Q: What does r²SCAN give for CKNO [Pnma]?
A: The ω_max(Γ) without LO-TO splitting is 2301 1/cm, the position of the strongest Raman peak is 128 1/cm, the differential Raman cross-section per unit volume of the most intense peak above 50 cm⁻¹ is 96.1 10⁻⁹ per cm and steradian, the total Raman efficiency S_tot for shifts above 50 cm⁻¹ without LO lines is 275.0 10⁻⁹ per cm and steradian and the area of the strongest Raman peak normalized to the total area above 50 cm⁻¹ (LO phonons omitted) is 35 %.

Q: What does PBE give for alpha-Zr [P63/mmc]?
A: The wavenumber of the lowest-lying optical phonon at the Brillouin zone centre (negative if imaginary) is 72.35 1/cm.

Task: estimate the r2SCAN+rVV10 result for SrSn2Cl6 [P212121].
Answer: pressure derivative of the average refractive index (dn/dP) 49.27 10⁻³ per GPa, stress-optical constant C_max 18.02 per TPa, maximum M2 (longitudinal acoustic mode) 93.59 10⁻¹⁵ s³/kg and largest Brillouin scattering figure of merit n⁷p²/ρv 1135 10⁻⁹ m² s/kg

Task: estimate the PBEsol result for AlB2-type HfB2 [P6/mmm] (-2.4% uniaxial strain along [0001]).
Answer: density of states within about 0.2 eV of the Fermi energy 0.105 states/eV per atom, intraband plasma frequency ωp (isotropic average) 4.649 eV, ħω_p,ab 4.777 eV, c-axis Drude plasma frequency 4.382 eV, direction-averaged ρλ 21.94 10⁻¹⁶ Ω m² and basal-plane ρλ 20.51 10⁻¹⁶ Ω m²

Task: estimate the r2SCAN+rVV10 result for Cs2PbF6 [Fm-3m].
Answer: crystal density 5.20 g cm⁻³, decomposition energy (negative if stable) 40 meV atom⁻¹ and E_coh per atom 3.77 eV/atom

Q: What does PBEsol give for Hf3N4Zr [P-6m2]?
A: The room-temperature resistivity is 14.2 μΩ·cm.

Q: What does PBEsol give for MgO4Zn3 [Cm] ((100) in-plane biaxial strain of +2.4%, no out-of-plane cell relaxation)?
A: The energy difference ΔE with respect to the unstrained lattice is 12.75 meV atom⁻¹ and the average of the two in-plane principal stresses (tension taken as positive) is 6.880 GPa.

Task: estimate the r2SCAN+rVV10 result for F4NbO2V [P1].
Answer: crystal density 3.85 g cm⁻³ and E_coh per atom 5.81 eV/atom

Q: What does r²SCAN give for K2Li2Se4Si [C222]?
A: The E_f is -1.21 eV/atom.

Q: What does r2SCAN, averaged at 300 K give for double perovskite Ba2O6SbY?
A: The average hole effective mass is 2.19 m₀.

Q: What does r²SCAN give for AgCu2Pt [I-4m2]?
A: The elastic stiffness c13 is 147.5 GPa, the elastic stiffness c33 is 210.3 GPa, the elastic stiffness c44 is 55.47 GPa, the intraband plasma frequency ωp (isotropic average) is 6.739 eV, the ħω_p,ab is 6.759 eV and the c-axis Drude plasma frequency is 6.697 eV.

Task: estimate the r²SCAN result for KO4VZn [Cc].
Answer: total magnetic moment per atom 0.00 μ_B/atom

Q: What does PBE+rVV10L give for the (010) surface of TiW [Cmmm] (9.1 Å film)?
A: The electron work function is 4.74 eV.

Task: estimate the r2SCAN+U+rVV10 result for Cl4FeK [C2].
Answer: volume 27.5 Å^3/atom
Measurements on Cl4FeK (P21) find a volume of 29.37 Å³/atom (293 K, diffraction).

Q: What does evGW0 from r2SCAN give for C3N6Sc2 [P63/mcm]?
A: The smallest direct gap from eigenvalue self-consistent GW0 is 5.31 eV.

Q: What does G0W0 from HSE06 give for KCrSe [P4/nmm] (start: HSE06)?
A: The splitting between majority- and minority-spin conduction band edges in HSE06-based G0W0 is 0.00 eV and the splitting between majority- and minority-spin valence band edges in HSE06-based G0W0 is 0.00 eV.

Task: estimate the r²SCAN result for Zr3Tc2Hg [P4/mmm].
Answer: volume 19.1 Å^3/atom

Q: What does PBE give for Al8Cu4Y [I4/mmm]?
A: The volume is 15.4 Å^3/atom.

Q: What does LDA give for a 2D sheet of As2Sb2Se3Te3 [Cm] (N = 2 layers)?
A: The cleavage energy Ecl is 0.41 J m⁻².

Task: estimate the an optimally tuned hybrid (PBE-based, with a spin-orbit correction) result for S4Sc2Zn thiospinel.
Answer: min. direct gap minus Eg (optimally tuned hybrid DFT) 0.00 eV

Q: What does PBE give for AsMoSi [P4/nmm]?
A: The wavenumber of the lowest-lying optical phonon at the Brillouin zone centre (negative if imaginary) is 122.9 1/cm.

Q: What does HSE06 give for Bi3LuO6 [R3]?
A: The calculated bandgap energy is 3.26 eV.

Task: estimate the r²SCAN result for Hf6Re [P63/mmc].
Answer: calculated bandgap energy 0.00 eV

Task: estimate the SevenNet-0 (machine-learned potential) result for HfSiC2 [P3m1] (-2.4% uniaxial strain along [1-100]).
Answer: volume 12.8 Å^3/atom